Simulation summary

* marcasite-type nickel diselenide [#58]: PBEsol bulk modulus 109 GPa
* orthorhombic GaInSe2 [#31]: PET-OMAD-S (machine-learned potential) bulk modulus 29 GPa
* rhombohedral KSbTe2 [#166]: PET-OMAD-S+D3(BJ) (machine-learned potential) bulk modulus 34 GPa
* orthorhombic Y2B4C [#71]: r2SCAN bulk modulus 165 GPa
* Cu3ScSe3 [R-3]: r2SCAN bulk modulus 71 GPa
* orthorhombic SnAuAg6 [#25]: r2SCAN bulk modulus 101 GPa
* ScAgSi [F-43m]: r2SCAN bulk modulus 85 GPa
* monoclinic In2Se3 (indium sesquiselenide) [#9]: r²SCAN+rVV10 bulk modulus 28 GPa [experiment: In2Se3 (beta' (monoclinic, layered), C2/m): bulk modulus = 41.7 GPa (powder, synchrotron XRD in diamond anvil cell)]